DFT results

crystal; symmetry; system; experiment; theory; cell volume per atom [Å3/atom]
K2SiGeH6; #6; -; -; SCAN+rVV10; 15.7
DyPtSn; P-62m; -; -; r2SCAN meta-GGA; 21.5
K2LaInI6; #146; -; -; r²SCAN+rVV10; 47.2
Nb2TaMo3; #35; -; -; DFT (PBEsol); 16.4
LaMnTeO6; #15; -; -; r²SCAN+U; 13.6
FeSc(AsO4)2; #119; -; -; r²SCAN+U; 11.2
Sr2Mg16In; #160; -; -; r2SCAN meta-GGA; 25.4
SrAu4Sn; #216; -; -; DFT (PBEsol); 20.8
Hf2Ti2SnS10; #12; +2.4% biaxial strain in the (100) plane; -; PET-MAD-S 1.6+D3(BJ) (machine-learned potential); 21.9
Hf2AsP; R3m; -; -; r2SCAN meta-GGA; 18.8
K4Cr4Te7Se; #160; -; -; r²SCAN+rVV10; 27.9
AlGaGe4Sb2; #82; -; -; DFT (PBEsol); 26.1
La3Ag2NiGa3; #189; -; -; DFT (PBEsol); 21.5
La2Mn3CuGe4; #115; -; -; r2SCAN meta-GGA; 19.4
C7H5Br2NO2; P-1; +1.5% uniaxial strain along [001]; unstrained C7H5Br2NO2 (P-1): volume = 12.35 Å³/atom (293 K, diffraction); r²SCAN+D3(BJ); 12.1
KLi2SrH5; P4/mmm; -; -; r2SCAN meta-GGA; 13.8